| compound | symmetry | case | theory | remark | result | experiment |
|---|---|---|---|---|---|---|
| LiBa2N | P42/nmc | (001) surface, ending in BaN over Ba | r2SCAN+rVV10 | - | vacuum work function 2.50 eV | - |
| Tl2ThI4Br2 | C2/m | - | r2SCAN+rVV10 | - | closest Th–Br contact distance 2.81 Å; closest Th–I contact distance 3.07 Å; closest Tl–Br contact distance 3.39 Å | - |
| rutile GeO2 | P42/mnm | - | r2SCANh | - | clamped-ion dielectric permittivity ε(∞) 3.83; minimum optical phonon frequency at q = 0 173 1/cm; frequency of the highest optical mode at the Γ point (LO–TO splitting included) 877 1/cm | electronic permittivity = 4.1 (in the basal plane) |
| KBe4Sb3 | P4/mmm | - | HSE06 | - | ΔEf 0.01 eV per atom | - |
| MgZrAu2Ga2 | P-6m2 | - | r²SCAN | - | plasma energy ħω_p 4.45 eV; root-mean-square Fermi velocity 7.24 ×10⁵ m/s; figure of merit ρ0λ 19.3 ×10⁻¹⁶ Ω m²; plasma frequency along the direction where it is lowest 4.37 eV; max. plasma freq. 4.48 eV; ρλ product along the best axis 16.9 ×10⁻¹⁶ Ω m² | - |
| α-ZnP2 | P4_32_12 | +3% biaxial strain in the (001) plane, other dimensions held | PBEsol | - | lowest zone-center optical phonon frequency (negative if imaginary) 57.45 1/cm; mean electronic dielectric constant ε∞ 10.28; mean long-wavelength refractive index 3.206 | unstrained ZnP2 (P41212): refractive index = 3.28 (single crystal, at 632.8 nm, in the basal plane, 293 K) |
| Be2SnSiP4 | I-4 | conduction electrons | r2SCAN + spin-orbit coupling | - | (PF/τ)_max (300 K, abs(S) ≥ 100 μV/K) 2.6 ×10¹⁰ W/(m K² s); (PF/τ)_max (600 K, abs(S) ≥ 100 μV/K) 25 ×10¹⁰ W/(m K² s) | - |
| TaMo2Si6 | C222 | - | r²SCAN | - | ΔEf -0.43 eV per atom | - |
| amorphous Zr67W28Al5 | - | - | r²SCAN | a learned potential made the glass; some cells are partly ordered | harmonic specific heat at 100 K 0.157 J/g·K; harmonic specific heat at 150 K 0.186 J/g·K; harmonic specific heat at 200 K 0.199 J/g·K; harmonic specific heat at 250 K 0.206 J/g·K; harmonic specific heat at 300 K 0.210 J/g·K; harmonic specific heat at 400 K 0.214 J/g·K | - |
| CeAgIBr4 | C2/m | - | r2SCAN+rVV10 | - | energy above hull (E_hull) 140 meV/atom; E_coh per atom 3.36 eV per atom; ρ 4.59 g/cc; ΔEf with SOC -1.233 eV per atom | - |
| Ba2AlPuS5 | Cmc2_1 | - | r2SCAN+rVV10 | - | VB effective density of states at 300 K 2.9e+20 cm^-3; ΔE to next VB (same spin) 0.00 eV; ΔE to VB top of opposite spin 1.49 eV | - |
| Cu8Cd4Sn3TaTe8Se8 | Imm2 | - | r2SCAN+rVV10 | - | ΔEf -0.30 eV per atom | - |
| Sr2ZnPN | P21/m | electrons | r2SCAN + spin-orbit coupling | The undoped crystal's own electrons and holes change the coefficient by 10 μV/K or more up to 10¹⁸ per cm³ at 900 K, and the second set's often at heavier doping and lower temperature too. Those values hang on the gap, and on giving electrons and holes the same relaxation time. r2SCAN usually makes a gap too narrow. HSE06 gives these bands a gap of 1.69 eV | maximum PF/τ at 300 K 14 ×10¹⁰ W/(m K² s); maximum PF/τ at 600 K 30 ×10¹⁰ W/(m K² s); maximum PF/τ at 900 K 43 ×10¹⁰ W/(m K² s) | - |
| ZnGa5Al4 | I4 | - | r²SCAN | - | ΔEf 0.14 eV per atom | - |
| Cs2UI4Br2 | P-1 | - | r2SCAN+U shifted to the HSE06 gap | - | real part of the refractive index at 589 nm with the electric field 43° off the a axis 1.90; RI at 589 nm (32° from the c axis) 1.94; principal refractive index at 589 nm (40° from b) 1.98 | - |
| ordered In0.25Ga0.75As | Pmm2 | +1% biaxial strain in the (010) plane, other dimensions held | PET-OMAD-S (machine-learned potential) | without LO-TO splitting | ω_max(Γ) 248 1/cm | - |
| Mg5MoRh6 | Immm | - | r²SCAN | - | average QTAIM charge of Mg 1.59 e; average QTAIM charge of Mo 0.88 e; average QTAIM charge of Rh -1.47 e | - |
| ZnVSF5 | P-1 | - | r2SCAN+U | - | energy above hull (E_hull) 133 meV/atom; ρ 2.58 g/cc | - |
| MgLuPdAg | F-43m | - | HSE06 | doubtful: it includes the strain energy of another functional's geometry | ΔEf -0.60 eV per atom | - |
| SrInAlTe4 | P4/nbm | - | r2SCAN+rVV10 shifted to the HSE06 gap | - | long-wavelength refractive index 2.75; clamped-ion dielectric permittivity ε(∞) 7.57; 589 nm refractive index 3.26; Δn (long-wavelength limit) 0.313; birefringence (λ = 589 nm) 0.402; absorption threshold for vertical transitions at α = 1 μm⁻¹ 1.81 eV | - |
| Tm2S3 | P63/mcm | - | r²SCAN | - | ρ 5.20 g/cc; energy above the convex hull of competing phases 147 meV/atom | Tm2S3 (phase not stated): density = 6.27 g/cm³ (pycnometry) |
| InCr2Te4 | Fd-3m | - | r2SCAN+rVV10 | - | single-crystal elastic constant C11 64.1 GPa; single-crystal elastic constant C12 47.2 GPa; single-crystal elastic constant C44 26.0 GPa | - |
| K2MnCl4 | P2_1/c | - | r2SCAN+U+rVV10 | - | Js 0.29 T | - |
| At2Br | C2 | sheet, 4 layers | r2SCAN+rVV10 | - | surface ionization potential (IP) 6.15 eV | - |